DFT results

Within DFT-PBEsol, GaV₄Ge (P4/mmm) is found to have a formation energy of -0.30 eV/atom.

Cd₂Pb₃S₅ (I4/mmm) was studied in MACE-MPA-0 (machine-learned potential), where its formation energy equals -0.50 eV/atom.

ZnLuMg (P-62m) was studied in DFT-r2SCAN, where its formation energy equals -0.27 eV/atom.

Within DFT-r2SCAN, GaCuAu₂ (Fm-3m) is found to have a formation energy of -0.08 eV/atom.

beta-V₃S was studied in DFT-r2SCAN, where its formation energy equals -0.63 eV/atom.

Nd₂TeO₆ (P2₁2₁2₁) was studied in DFT-r2SCAN, where its formation energy equals -2.70 eV/atom. As measured, it has a formation enthalpy of -2426 kJ/mol (at 298 K, from vapour pressures and drop calorimetry).

Within DFT-r2SCAN, Ni₃As₂ (Ibam) is found to have a formation energy of -0.27 eV/atom.

Within HSE06+D3, Ti₃O₃N₂ (Cmcm) is found to have a formation energy of -2.50 eV/atom.

InCu₃AuAg (P-3m1) (P-3m1 ordered phase, 100% dissimilar pairs) was studied in PET-OMat-S (machine-learned potential), where its formation energy equals 0.00 eV/atom.

MnMoV₂ (F-43m) was studied in DFT-HSE06 (remark: doubtful: it includes the strain energy of another functional's geometry), where its formation energy equals 0.31 eV/atom.

Cu₂Ni₁₅Y₂ (R-3m) was studied in DFT-r2SCAN, where its formation energy equals -0.17 eV/atom.

Within DFT-r2SCAN, BiNiIO6 (P-31c) is found to have a formation energy of -0.85 eV/atom.

Ru2CoNiAl4 (P4/mmm) was studied in DFT-HSE06 (remark: doubtful: it includes the strain energy of another functional's geometry), where its formation energy equals -0.74 eV/atom.

RbPu(AsO4)2 (C2/m) was studied in r2SCAN+U, where its formation energy equals -1.98 eV/atom.

RbTlMoO4 (P21/m) was studied in DFT-r2SCAN, where its formation energy equals -1.96 eV/atom.

Within DFT-r2SCAN, Nb₂Ta₇NaC₉ (P4/mmm) is found to have a formation energy of -0.59 eV/atom.

Cu₂O₃ (Fdd2) (treated as non-magnetic) was studied in r2SCAN+U, where its formation energy equals -0.48 eV/atom.

Within MACE-MPA-0 (machine-learned potential), PdAg (I4₁/amd) is found to have a formation energy of -0.05 eV/atom.

Within DFT-PBEsol, CuZrBa (P4/nmm) is found to have a formation energy of 0.12 eV/atom.

Within r2SCAN+rVV10, In₃Tl₂NaCl₆ (C2/m) is found to have a formation energy of -1.21 eV/atom.

VY₅B₆C₃ (P3m1) was studied in DFT-r2SCAN, where its formation energy equals -0.45 eV/atom.

BiIn₄ (Cmce) was studied in r2SCAN+rVV10, where its formation energy equals 0.02 eV/atom.

Within DFT-r2SCAN, ordered Hg₀.₅Cd₀.₂₅Zn₀.₂₅Se (P-42m) is found to have a formation energy of -0.52 eV/atom.

CsInF4·2H2O (C2/c) was studied in DFT-r2SCAN, where its formation energy equals -2.01 eV/atom.